Simulation summary

crystal & space group & system & measured & functional & remark & result \\
\hline
(10-11) Fe2TaAl surface & P3m1 & - & - & r²SCAN & - & γ_surf 2.56 J m-2 \\
beta-tungsten silicide & - & - & WSi2 (I4/mmm): Debye temperature 625 K (single crystal, from elastic constants, from pulse-echo elastic constants at room temperature) & r²SCAN & - & average phonon frequency 277 1/cm; θD (from mean phonon frequency) 532 K; width of the widest forbidden frequency range between phonon bands 0 1/cm; E_ZPE 51.6 meV per atom; specific heat capacity at constant volume cV (T = 298 K) 0.265 kJ/(kg K) \\
(001) Li2InAlTe4 surface & C2 & - & - & r2SCAN+rVV10 & - & γ_surf 0.46 J m-2 \\
RbLi3Ta4O12 & Im-3 & - & - & r²SCAN & - & energy above the convex hull 59 meV per atom; E_coh per atom 6.43 eV atom⁻¹; calculated density 7.55 g/cm³; formation energy per atom including spin-orbit coupling -2.860 eV atom⁻¹ \\
MgHgSe2 & Pmn21 & - & - & r2SCAN + spin-orbit coupling & The undoped crystal's own electrons and holes change the coefficient by 10 μV/K or more up to 10¹⁸ per cm³ at 900 K, and the second set's often at heavier doping and lower temperature too. Those values hang on the gap, and on giving electrons and holes the same relaxation time. r2SCAN usually makes a gap too narrow. HSE06 gives these bands a gap of 1.31 eV & intrinsic carrier density at 600 K 4.3e+15 cm⁻³; intrinsic carrier density at 900 K 1.4e+17 cm⁻³ \\
Ba2Sr(BO3)2 & C2/m & p-type conduction & - & r2SCAN + spin-orbit coupling & - & Seebeck coefficient at 900 K and a carrier concentration of 1e+18 cm⁻³ 827 μV/K; Seebeck coefficient at 900 K and a carrier concentration of 1e+19 cm⁻³ 628 μV/K; Seebeck coefficient at 900 K and a carrier concentration of 1e+20 cm⁻³ 430 μV/K; Seebeck coefficient at 900 K and a carrier concentration of 1e+21 cm⁻³ 235 μV/K \\
Mn3TiS6 & R3 & temp. 300 K & - & r²SCAN & - & force from third-order IFCs as % of that from second-order IFCs at classical thermal displacements 21; four-phonon share of heat-carrying phonon scattering in per cent 5; coherence contribution to lattice thermal conductivity in percent 13 \\
CsAg4Cl7 & Immm & - & - & r2SCAN+rVV10 & - & average phonon frequency 118 1/cm; θD (from mean phonon frequency) 227 K; width of the widest forbidden frequency range between phonon bands 53 1/cm; E_ZPE 22.0 meV per atom; specific heat capacity at constant volume cV (T = 298 K) 0.356 kJ/(kg K) \\
C18H14CuN8 & P-1 & - & - & r2SCAN+rVV10 & - & energy above the convex hull 297 meV per atom; E_coh per atom 5.10 eV atom⁻¹; calculated density 1.55 g/cm³ \\
HfIrPdIn & F-43m & - & - & r²SCAN & - & interband part of Im ε(ω) at a photon energy of 3 eV 13; interband part of Im ε(ω) at a photon energy of 5 eV 15 \\
InS & I4/mmm & S 2p core level, reference: 2H-TaS2, in space group 194 & - & r²SCAN & - & binding energy EB (E_VBM = 0) 161.11 eV; core-level binding energy shift 0.30 eV; ΔBE (initial-state contribution) 0.19 eV; final-state contribution to the core-level shift 0.11 eV \\
Co3Pt5 & P4/mmm & - & - & r2SCAN-L & - & average DOS within approximately ±0.4 eV of the Fermi level 0.974 states/eV per atom; spin polarisation in the vicinity of the Fermi level -52.20 %; largest local magnetic moment (spin contribution) 2.045 μB \\